Simulation summary

hexagonal ScZrBe2C2 [P-6m2, No. 187] / r²SCAN / r2SCAN electron-phonon resistivity at 300 K in the lowest-resistivity direction 14.16 μΩ cm / r2SCAN electrical resistivity anisotropy ratio (max/min) 1.23 / phonon-limited resistivity at 77 K from the Ziman formula (r2SCAN) 0.73 μΩ cm / temperature coefficient of the phonon-limited resistivity at 300 K in r2SCAN 0.50 % per K / r2SCAN Drude scattering time τ at 300 K 15.0 fs / Drude plasma frequency calculated with r2SCAN 4.49 eV
orthorhombic Ru3OsAl8 [Immm, No. 71] / PBEsol / polycrystalline longitudinal sound velocity 7.138 km/s / polycrystalline transverse sound velocity 4.337 km/s / θ_D from elastic constants 596.0 K
CsCdPO4 [P63], ion: Mn2+ / a hybrid's calculation of manganese's light (HSE06 ΔSCF on r2SCAN+U's structure, scaled to measurement) / Mn²⁺ emission energy 2.47 eV
wurtzite ZnTe [P63mc], -2.4% biaxial strain in the (0001) plane / Stillinger-Weber (force field) / V/N 28 Å3/atom [expt.: unstrained ZnTe (P63mc): volume = 27.59 Å³/atom (diffraction)]
B2 RuAl [Pm-3m, No. 221] / PBEsol / a-axis length 2.976 angstrom / D_calc 8.064 g/cm^3 / mean nearest-neighbour (NN) spacing 2.578 angstrom / average nearest-neighbor distance around Ru (CN = 8) 2.578 angstrom [expt.: a = 2.992 Å (quoted from Fleischer et al.), density = 7.87 g/cm³ (CsCl type (B2), theoretical density)]
cubic Ca3AsBr3 [Pm-3m, No. 221] / r²SCAN / optical dielectric constant calculated with r2SCAN 4.57
tetragonal Cs2MgHgF6 [P4/mmm, No. 123] / r2SCAN+rVV10 / calculated band gap 2.8 eV
trigonal AlTaO4 [P3_121, No. 152] / r2SCAN+rVV10 / V/N 17 Å3/atom [expt.: AlTaO4 (C2/m): volume = 11.73 Å³/atom (diffraction)]